C4H8N2O4 (space group C2/m); r2SCAN+D3(BJ); atomic volume 9.1 Å3/atom; vs experimental value: volume 9.35 Å³/atom (diffraction)
V5Al4 (space group I4/mmm); r2SCAN; incompressibility 129 GPa
Mn4Cr3V (space group Pmmm); r2SCAN; DOS at EF 0.44 per eV per atom
Al2SiO5 glass, interstitial C atom, averaged over sites; HSE06 (remark: this method failed its lab check; a learned potential made the glass; HSE06 spreads holes too much in silica); (−/2−) thermodynamic transition level above the valence band edge 4.47 eV; (−/2−) thermodynamic transition level below the conduction band edge 1.27 eV; (2+/0) thermodynamic transition level above the valence band edge 2.86 eV; (2+/0) thermodynamic transition level below the conduction band edge 2.88 eV; (0/2−) thermodynamic transition level above the valence band edge 4.20 eV; (0/2−) thermodynamic transition level below the conduction band edge 1.54 eV
GaInMg3O6 (space group R3m); r2SCAN; pressure coefficient of the band gap dE_g/dP 27.3 meV/GPa; theoretical change in band gap per unit volumetric strain -4.09 eV; theoretical slope of the minimum direct gap vs. ln(V/V0) -3.72 eV; B 150 GPa
TaSi2–AlSb(110) interface; r2SCAN; interfacial energy 1.60 J m-2
CuMg2As2O8 (space group P-1), at a temperature of 600 K; r2SCAN; frequency at which the normalised accumulated lattice thermal conductivity reaches 50% 72 cm-1; frequency at which the normalised accumulated lattice thermal conductivity reaches 90% 211 cm-1
MoNb3B8 (space group P6/mmm); r2SCAN; incompressibility 298 GPa
MgLa2S3 (space group P-3m1); r2SCAN; modulus of elasticity in shear 39.4 GPa; elastic modulus 101 GPa; transverse contraction ratio 0.28; ρ_calc 4.78 g/cc; B 77.5 GPa; elastic anisotropy index Aᵁ 0.39
Cu2MnAs2O8 (space group P-1); HSE06; maximum absolute site-projected moment within Mn spheres 4.23 Bohr magnetons; maximum absolute site-projected moment within Cu spheres 0.76 Bohr magnetons
MgSr2TeO6 (space group C2/m); r2SCAN; highest polar longitudinal optical phonon frequency 774 cm-1
Al–Hf–Si–O–N glass (30.2 at.% Al, 7.8 at.% Hf, 5.2 at.% Si, 28.4 at.% O and 28.4 at.% N); r2SCAN+rVV10 (remark: a learned potential made the glass); harmonic heat capacity at 100 K 0.152 J/(g K); harmonic heat capacity at 150 K 0.261 J/(g K); harmonic heat capacity at 200 K 0.360 J/(g K); harmonic heat capacity at 250 K 0.441 J/(g K); harmonic heat capacity at 300 K 0.506 J/(g K); harmonic heat capacity at 400 K 0.596 J/(g K)
PtRb2Cl6 (space group Fm-3m); HSE06; theoretical smallest valence-to-conduction band separation at the same k-point 3.16 eV; theoretical band-gap energy (incl. SOC) 3.03 eV; theoretical min. direct gap (incl. SOC) 3.03 eV
Ag3PdSr3 (space group C2/m); r2SCAN; average Bader charge of Sr 1.34 e; average Bader charge of Pd -1.05 e; average Bader charge of Ag -0.99 e
Pt2Pd7 (space group P-31m); r2SCAN; ħω_p (intraband, unscreened) 6.51 eV; plasmonic quality factor −ε1/ε2 at 633 nm 0.99; absorptance averaged over the solar spectrum in the opaque limit 23 %; visible light transmittance of a 10 nm film 21 %; spectral width of the hyperbolic regime 0.00 eV; avg. Im ε_inter for λ from 800 to 2500 nm 46
CuPtMg4La2 (space group Amm2); r2SCAN; closest Mg–Cu contact distance 2.78 angstrom; closest Mg–Pt contact distance 2.80 angstrom; closest La–Pt contact distance 2.94 angstrom; closest La–Cu contact distance 2.97 angstrom
CrCl2F4 (space group C2/m); r2SCAN+rVV10; plasma energy ħω_p 2.09 eV; Fermi-surface rms average of vF 2.37 ×10⁵ m/s; figure of merit ρ0λ 40.5 ×10⁻¹⁶ Ω m²; smallest principal plasma frequency 0.11 eV; ħω_p (max) 3.52 eV; figure of merit ρλ along the optimal transport axis 16.8 ×10⁻¹⁶ Ω m²
TiOBr (space group Pmmn), on the r2SCAN+U+rVV10 structure; HISS; theoretical smallest valence-to-conduction band separation at the same k-point 3.65 eV; vs experimental value: band gap 1.65 eV
RuDyB2 (space group Pnma); r2SCAN; atomic volume 12.3 Å3/atom
HgCuTl2Cl6 (space group C2/m); r2SCAN+rVV10; closest Cu–Cl contact distance 2.28 angstrom; closest Hg–Cl contact distance 2.35 angstrom; closest Tl–Cl contact distance 3.16 angstrom
Pb3O2(SO4) (space group Cmcm); r2SCAN+rVV10 (remark: has imaginary modes; without LO-TO splitting); maximum zone-center phonon frequency (no LO-TO splitting) 1129 cm-1
PtTaSi (space group Cmcm); PET-OMat-S (machine-learned potential); incompressibility 209 GPa
Ru4VZr5 (space group P4/mmm); r2SCAN; plasma energy ħω_p 3.05 eV; Fermi-surface rms average of vF 4.64 ×10⁵ m/s; figure of merit ρ0λ 27.6 ×10⁻¹⁶ Ω m²; smallest principal plasma frequency 2.76 eV; ħω_p (max) 3.19 eV; figure of merit ρλ along the optimal transport axis 25.0 ×10⁻¹⁶ Ω m²
AlMg2CuSe4 (space group I-42m); r2SCAN; net magnetic moment μ 0.00 μ_B/atom